With r2SCAN, we obtain for HfTiGe2O8 (I-4, #82) (8 GPa) a lowest zone-center optical phonon frequency (negative if imaginary) of 154.1 cm⁻¹, a one-third of the trace of the high-frequency dielectric tensor of 5.110, an orientationally averaged refractive index in the long-wavelength limit of 2.260 and a double refraction (ne − no) of -0.080.
With r2SCAN, we obtain for a (010)-oriented surface of Y2Ti3Si4 (P21/c, #14) (a half-occupied layer of Ti termination above Si) a surface energy per unit area of 1.96 J m⁻².
Calculations on ScTi3Sb2 (I4mm, #107) with r2SCAN yield an avg. Im ε_inter for λ from 800 to 2500 nm of 35.
With HSE06, we obtain for C substituting for O adjacent to C substituting for O in beta-gallium sesquioxide (C2/m, #12) a spin magnetic moment in the +2 charge state of 0 Bohr magnetons, a spin magnetic moment in the +1 charge state of 1 Bohr magnetons, a spin magnetic moment in the -1 charge state of 1 Bohr magnetons and a spin magnetic moment in the -2 charge state of 0 Bohr magnetons.
With r2SCAN+rVV10, we obtain for SrSb2S4 (Cc, #9) an E_form of -0.90 eV/atom.
Calculations on NaTlNpBr6 (P-31c, #163) with r2SCAN+U yield a dNN(Np–Br) of 2.78 Å, a dNN(Na–Br) of 2.96 Å and a dNN(Tl–Br) of 3.31 Å.
Calculations on V4WMn (P2/m, #10) with r2SCAN yield a cell volume per atom of 13.6 Å3/atom.
With r2SCAN, we obtain for La3RhAg (P-1, #2) a D(EF) of 0.94 per eV per atom.
When unstrained MgGeO3 (Pbca) is measured, the optical gap is 5.68 eV (polycrystal, 295 K, diffuse reflectance). With mTASK, we obtain for ilmenite-type magnesium metagermanate (R-3, #148) (under uniaxial strain of +1% in the [0001] direction) a calculated minimum direct energy gap of 6.482 eV.
With r2SCAN+rVV10, we obtain for K2PtCl4 (P4/mmm) a vibrational free energy at 50 K of 28 meV atom⁻¹, a vibrational free energy at 100 K of 22 meV atom⁻¹, a vibrational free energy at 200 K of -1 meV atom⁻¹, a vibrational free energy at 298 K of -35 meV atom⁻¹, a vibrational free energy at 600 K of -182 meV atom⁻¹ and a vibrational free energy at 1000 K of -437 meV atom⁻¹.
Calculations on Ba2ZnBiAs (P21/m) (at 300 K) with r2SCAN+rVV10 yield a percentage ratio of third-order to harmonic forces under classical thermal sampling of 22, a four-phonon percentage of the total scattering rate of heat-carrying phonons of 11 and a coherences' conductivity κC as a percentage of total lattice thermal conductivity of 6.
With r2SCAN, we obtain for the 99Ru Mössbauer effect in MgRh2RuO6 (R3, #146) a ruthenium isomer shift referenced to metallic ruthenium of -0.33 mm/s, a quadrupole coupling eQV_zz at the Ru site of 1.38 mm/s, an electric field gradient (EFG) Vzz at ruthenium nuclei of 17.8 ×10²¹ V/m² and an electric field gradient asymmetry η at the ruthenium nucleus of 0.17.
With r2SCAN with HSE06 band edges, we obtain for Li substituting for Zn in ZnWN2 (P63/mmc, #194) (chemical potential limit: equilibrium with host decomposition phases) (remark: Its formation energy is below zero at every Fermi level, so either the crystal takes up this defect in bulk, or a competing phase that would limit it isn't listed) a charge-state 0 formation energy (EF at the VB maximum) of -0.73 eV and a charge-state -1 formation energy (EF at the VB maximum) of -0.72 eV.
Calculations on SrMg9Zn3 (C2/m, #12) with r2SCAN yield a resistivity × MFP, worst axis of 19.8 ×10⁻¹⁶ Ω m².
Calculations on a (201)-oriented surface of Ca3MgTe4 (Cmmm, #65) (Te termination above Ca3MgTe2, from the bulk band edges) with HSE06 yield a surface electron affinity (EA) of 2.66 eV.
With HSE06, we obtain for PtNi3Cu3Al (R3m, #160) a calculated E_gap of 0.00 eV.
With r2SCAN, we obtain for Ag2AuF8 (C2/m, #12) an electric field gradient (EFG) Vzz at silver nuclei of 8.12 ×10²¹ V/m² and an electric field gradient asymmetry η at the silver nucleus of 0.47.
Calculations on a random alloy of Sc0.875Bi0.125VO4 (I41/amd) with HSE06 yield a calculated E_gap of 3.74 eV.
Experiment gives Mg2B2O5 (P-1) a volume of 9.57 Å³/atom (diffraction). With r2SCAN, we obtain for triclinic dimagnesium diborate a cell volume per atom of 9.4 Å3/atom.
With OFR2, we obtain for a (110)-oriented surface of PdAuSn (I4mm, #107) (thickness t = 12.5 Å) a work function Φ of 4.59 eV.
With r2SCAN, we obtain for Sr2AlTaO6 (P4/mmm) a band gap pressure coefficient of -9.3 meV/GPa, a calculated ∂Eg/∂(ln V) of 1.72 eV, a calculated hydrostatic deformation potential of the lowest direct gap (dE/d ln V) of 1.80 eV and a B of 185 GPa.
With r2SCAN+U, at the ground state's structure, we obtain for La2MgO2Se2 (Ibam, #72) an estimated depth of the Ce³⁺ 5d level below the conduction band edge of 0.27 eV.
With r2SCAN, we obtain for Ta7Fe3B8 (P6/mmm, #191) a volume scaling exponent of the magnetic moment of 1.45 and a B of 280 GPa.
Calculations on Hf4VN4 (I4/m) with r2SCAN yield a local magnetic moment on Hf of -0.04 Bohr magnetons and a local magnetic moment on V of 1.33 Bohr magnetons.